## MnP-type palladium monogermanide in Pnma
DFT-PBEsol results
cell volume per atom: 15.8 Å^3/atom
experiment: volume = 15.75 Å³/atom (diffraction)

## ordered Mg0.5Cd0.5Se in Pmn21
r2SCAN+rVV10 results
cell volume per atom: 27.2 Å^3/atom

## BaLaSb in I4/mmm
WC results
cell volume per atom: 37.0 Å^3/atom

## strontium rhodium selenide SrRh2Se4 in P2/c
DFT-r2SCAN results
cell volume per atom: 22.6 Å^3/atom

## Pt7Sn intermetallic in Fm-3m
DFT-PBEsol results
cell volume per atom: 15.5 Å^3/atom

## beryllium iridium oxide Be2IrO4 in I-42d
DFT-r2SCAN results
cell volume per atom: 10.5 Å^3/atom

## Zr4Au2ZnHg intermetallic in Cmmm
DFT-PBEsol results
cell volume per atom: 19.0 Å^3/atom

## Sc2SiSe in R-3m, +1.5% uniaxial strain along [11-20]
DFT-r2SCAN results
cell volume per atom: 20.9 Å^3/atom